Calculated properties

When K2OsCl4F2 (I4/mmm) is calculated with r²SCAN+rVV10, the mean atomic volume is 22.5 Å3/atom.

We ran rVV10 on rhombohedral AsSb3STe5 (R3m, rhombohedral) and found that its mean atomic volume is 31.3 Å3/atom.

When tetragonal Zr-V-Al compound ZrVAl2 (P4/mmm, tetragonal) is calculated with r²SCAN, the mean atomic volume is 16.6 Å3/atom.

We ran MS-B86bl on tetragonal ZrSnSi2O8 (I-4, tetragonal) (ε_biax = -1.5% in the (001) plane) and found that its mean atomic volume is 9.9 Å3/atom.

We ran r²SCAN on orthorhombic Ca-Au compound Ca6Au5 (Immm, orthorhombic) and found that its mean atomic volume is 25.5 Å3/atom.

When hexagonal lanthanum aluminium oxide (LaAlO3) (P63/mmc, hexagonal) is calculated with r²SCANh, the mean atomic volume is 13.5 Å3/atom. In experiments on LaAlO3 (Pm-3m), the volume is 11.11 Å³/atom (diffraction).

When cubic nickel selenide Ni5Se8 (F-43m, cubic) is calculated with r²SCAN+rVV10, the mean atomic volume is 18.3 Å3/atom.

When ClF5 (Pnma) is calculated with r²SCAN, the mean atomic volume is 15.4 Å3/atom.

When rhombohedral PaH2I2 (R-3m, rhombohedral) is calculated with r²SCAN+rVV10, the mean atomic volume is 22.8 Å3/atom.

We ran rigid-ion Morse (force field) on tetragonal zirconium(IV) silicate (ZrSiO4) (P4/nbm, tetragonal) and found that its mean atomic volume is 9.9 Å3/atom. In the lab, ZrSiO4 (I41/amd) shows a volume of 10.93 Å³/atom (diffraction).

When tetragonal niobium germanide NbGe6 (I4/mmm, tetragonal) is calculated with r²SCAN, the mean atomic volume is 19.1 Å3/atom.

When InBi (P4/nmm) (+3% biaxial strain in the (100) plane) is calculated with MACE-MPA-0 (machine-learned potential), the mean atomic volume is 32.8 Å3/atom. In experiments on unstrained InBi (P4/nmm), the volume is 29.88 Å³/atom (diffraction).

When tetragonal Cr-Pd-Sn compound CrPd14Sn (P4/mmm, tetragonal) is calculated with r²SCAN, the mean atomic volume is 15.1 Å3/atom.

When triclinic WSb2Se5 (P1, triclinic) is calculated with r²SCAN+rVV10, the mean atomic volume is 26.9 Å3/atom.

When orthorhombic ordered FeGa0.5Al0.5 (Pmmm, orthorhombic) is calculated with r²SCAN, the mean atomic volume is 13.0 Å3/atom.

We ran r²SCAN+rVV10 on triclinic C8H7CoNO5 (P-1, triclinic) and found that its mean atomic volume is 9.2 Å3/atom. Experiment gives it a volume of 9.56 Å³/atom (293 K, diffraction).

We ran EAM (force field) on orthorhombic Co-Pd-Ni compound Co3Pd4Ni (Pmm2, orthorhombic) and found that its mean atomic volume is 13.2 Å3/atom.

When monoclinic Ba4AlInSn2As2 (Pm, monoclinic) is calculated with PET-OMAD-S (machine-learned potential), the mean atomic volume is 35.5 Å3/atom.

When rutile germanium(IV) oxide (ε_biax = -1% in the (110) plane) is calculated with r²SCAN, the mean atomic volume is 9.2 Å3/atom. When unstrained GeO2 (P42/mnm) is measured, the volume is 9.26 Å³/atom (diffraction).

When chalcopyrite silver aluminum ditelluride (under 1.5 GPa) is calculated with CHGNet 0.3.0 (machine-learned potential), the mean atomic volume is 30.2 Å3/atom. As measured, AgAlTe2 (I-42d) at ambient pressure has a volume of 29.31 Å³/atom (diffraction).

We ran r²SCAN+U on triclinic cerium oxide Ce11O20 (P-1, triclinic) and found that its mean atomic volume is 14.8 Å3/atom. Measurements on it find a volume of 14.75 Å³/atom (diffraction).

When C10H15NO3 (P21) is calculated with r²SCAN+rVV10, the mean atomic volume is 7.6 Å3/atom.

We ran LAK on Ga2PN (P4/mmm) and found that its mean atomic volume is 13.6 Å3/atom.

When tetragonal Rb2TcBr5Cl (I4mm, tetragonal) is calculated with r²SCAN+rVV10, the mean atomic volume is 30.6 Å3/atom.

When tetragonal barium lead tungsten oxide BaPbW2O8 (I-4m2, tetragonal) is calculated with r²SCAN, the mean atomic volume is 18.3 Å3/atom.

We ran r²SCAN on hexagonal Sc-Ag-In compound ScAg2In (P63/mmc, hexagonal) and found that its mean atomic volume is 20.2 Å3/atom. Experimentally, ScAg2In (Fm-3m) has a volume of 18.97 Å³/atom (diffraction).

We ran LDA on orthorhombic Nb-Pt compound NbPt (Amm2, orthorhombic) and found that its mean atomic volume is 15.9 Å3/atom.

We ran rigid-ion Morse (force field) on cubic barium magnesium oxide BaMg3O4 (Pm-3m, cubic) and found that its mean atomic volume is 13.3 Å3/atom.

We ran r²SCAN+rVV10 on orthorhombic HfZrN2I2 (Pmm2, orthorhombic) and found that its mean atomic volume is 24.0 Å3/atom.

When C28H30MnN6O8S2 (P-1) is calculated with r²SCAN+rVV10, the mean atomic volume is 10.1 Å3/atom.

We ran r²SCAN on tetragonal barium triselenide (BaSe3) (P4/mbm, tetragonal) and found that its mean atomic volume is 27.3 Å3/atom. Measurements on BaSe3 (P-421m) find a volume of 28.15 Å³/atom (diffraction).

We ran r²SCAN on hexagonal La10Ge3Bi3 (P-62m, hexagonal) and found that its mean atomic volume is 32.8 Å3/atom.